Computed values

rutile SnO2 (space group P42/mnm), (110) surface, 6.8 Å film by PBEsol → surface electron affinity 6.57 eV; vs measured: SnO2 (P42/mnm): surface electron affinity = 4.8 eV
PdH (space group Fm-3m) by PBEsol → volume 8.4 Å³/atom; vs measured: volume = 8.12 Å³/atom (diffraction)
WNbMo<sub>2</sub> (space group Fm-3m, #225) by r²SCAN (remark: without LO-TO splitting) → top optical phonon 251 cm-1
ThAs<sub>2</sub> (space group Pnma, #62) by r²SCAN → net moment 0.00 μB/atom
zinc-blende AlAs (space group F-43m), -2.4% biaxial strain in the (110) plane by PBEsol → density 3.826 g/cm³, mean distance to the nearest neighbour 2.421 Å, shortest distance from Al to its first shell of neighbours 2.421 Å, longest distance from Al to its first shell of neighbours 2.443 Å, strain normal to the (110) plane 1.671 %; vs measured: unstrained AlAs (F-43m): density = 3.79 g/cm³ (298 K)
KTl<sub>3</sub>CuCl<sub>5</sub> (space group Amm2, #38) by r2SCAN+rVV10 → volume 25.8 Å³/atom
Eu<sub>3</sub>(PO<sub>4</sub>)<sub>2</sub> (space group P-3, #147) by r2SCAN+U, with Eu²⁺ and U = 5 eV → position of the lowest empty 4f level by r2SCAN+U 12.7 eV, position of the highest filled 4f level by r2SCAN+U 2.3 eV
Ba<sub>2</sub>BiI (space group R-3m, #166) by HSE06 → theoretical band gap 1.36 eV
Si: silicon with 3 H added, structure 3f6948 by PBEsol → energy from the start 0.30 eV
Au<sub>5</sub>Sn (space group R32, #155) by PBEsol → ratio of the highest to the lowest resistivity by direction 1.23, phonon-limited resistivity at 300 K along the best direction 12.18 μΩ cm, resistivity at 300 K of a square wire 8 nm wide 23.7 μΩ cm, Drude lifetime of the electrons at 300 K 9.2 fs, plasma energy in PBEsol 6.39 eV, phonon-limited resistivity at 77 K by Ziman's formula 2.98 μΩ cm
LiMn<sub>2</sub>Al (space group F-43m, #216) by r²SCAN → density 4.26 g/cm³, cohesive energy 3.08 eV/atom, states at Fermi level 0.40 per eV per atom
Ba<sub>5</sub>(S<sub>3</sub>)(HF<sub>2</sub>)<sub>2</sub>F<sub>6</sub> (space group P1, #1), start: HSE06 by derived from G0W0@HSE06 → widening of HSE06's gap by G0W0 1.52 eV
antiperovskite Sc3InC (space group Pm-3m) by r²SCAN → density 4.64 g/cm³, cohesive energy 5.23 eV/atom, states at Fermi level 0.07 per eV per atom
Ti2Al3 (space group Fdd2) by PBEsol → logarithmic mean energy of the phonons that couple 22.5 meV, product of λ and the phonons' mean square energy 175 meV²
Nb4Si2CN (space group P-3m1) by r²SCAN → elastic constant C33 339.3 GPa, elastic constant C44 187.7 GPa, Poisson's ratio (Hill average) 0.299, longitudinal speed of sound in a polycrystal 7.195 km/s, transverse speed of sound in a polycrystal 3.855 km/s, elastic Debye temperature 534.1 K
NaAlSnS<sub>4</sub> (space group I-4, #82), non-spin-polarized by r²SCAN → theoretical band gap 2.95 eV
Zr3I2Cl (space group Cm) by optB86b-vdW → density 5.72 g/cm³, energy above competing phases 50 meV/atom, states at Fermi level 0.17 per eV per atom
RbTaF<sub>6</sub> (space group P4<sub>2</sub>/mcm, #132) by r²SCAN → electronic permittivity by r2SCAN 1.97
Sr<sub>2</sub>NH (space group R-3m, #166) by PET-OMAD-S (machine-learned potential) → elastic constant C44 52.25 GPa, Poisson's ratio (Hill average) 0.114, longitudinal speed of sound in a polycrystal 5.117 km/s, transverse speed of sound in a polycrystal 3.377 km/s, elastic Debye temperature 411.5 K
KNaSn<sub>2</sub>Bi<sub>2</sub> (space group P6<sub>3</sub>mc, #186), non-spin-polarized by r²SCAN → volume 36.0 Å³/atom
ScAuAl (space group P6<sub>3</sub>mc, #186) by PBEsol → volume 17.9 Å³/atom
RbSbP<sub>2</sub>Se<sub>6</sub> (space group P2<sub>1</sub>, #4) by r²SCAN → largest coupling of a shear thickness vibration 3.2 %, largest transverse coefficient e31,f of a clamped film 0.19 C/m², largest harvesting figure e31,f²/ε 0.4 GPa
EuMgAu (space group Pnma, #62) by PBE → net moment 0.00 μB/atom
LuF<sub>3</sub> (space group Pnma, #62) by r2SCAN+rVV10 → density 8.54 g/cm³, cohesive energy 6.26 eV/atom; vs measured: density = 8.44 g/cm³
IrPt (space group R-3m), -1.5% biaxial strain in the (10-10) plane by MACE-MPA-0 (machine-learned potential) → energy relative to the unstrained cell 11.01 meV/atom, mean in-plane stress, positive in tension -8.045 GPa
GeSiC<sub>2</sub> (space group R3m, #160), under biaxial strain of -1.2% in the (11-20) plane by PBEsol → lattice constant c 15.96 Å, density 4.579 g/cm³, mean distance to the nearest neighbour 1.750 Å, shortest distance from C to its first shell of neighbours 1.571 Å, longest distance from C to its first shell of neighbours 1.571 Å, strain normal to the (11-20) plane 0.360 %
hexagonal Li3P (space group P63/mmc), +2% biaxial strain in the (0001) plane by PBEsol+D3 → lowest optical phonon at the zone centre (negative if imaginary) 122.9 cm⁻¹
Li2CaTi2N4 (space group I41/acd) by r²SCAN → density 2.92 g/cm³, energy above competing phases 90 meV/atom
Tl<sub>2</sub>SrCl<sub>4</sub> (space group P4/mmm, #123) by r²SCAN → volume 28.9 Å³/atom
InGa<sub>2</sub>AlAs<sub>4</sub> (space group I-42m, #121) by PET-OMat-S (machine-learned potential) → mean lattice thermal conductivity at 300 K 16.50 W/(m K), lattice thermal conductivity across the c axis at 300 K 17.12 W/(m K), lattice thermal conductivity along the c axis at 300 K 15.25 W/(m K), mean lattice thermal conductivity at 300 K with a single isotope of each element 16.62 W/(m K)
Sr2CuTiO5 (space group P4/mmm) by the learned potential PET-MAD, at its own relaxed structure and not DFT's → volume in a learned potential, at its own relaxed structure 12.81 Å³ per atom, formation energy in a learned potential, at its own relaxed structures -2.712 eV per atom, energy above rivals in a learned potential, at its own relaxed structures 77 meV per atom
BaPd<sub>5</sub> (space group P6/mmm, #191) by PBEsol → product of λ and the phonons' mean square energy 60 meV², logarithmic mean energy of the phonons that couple 10.2 meV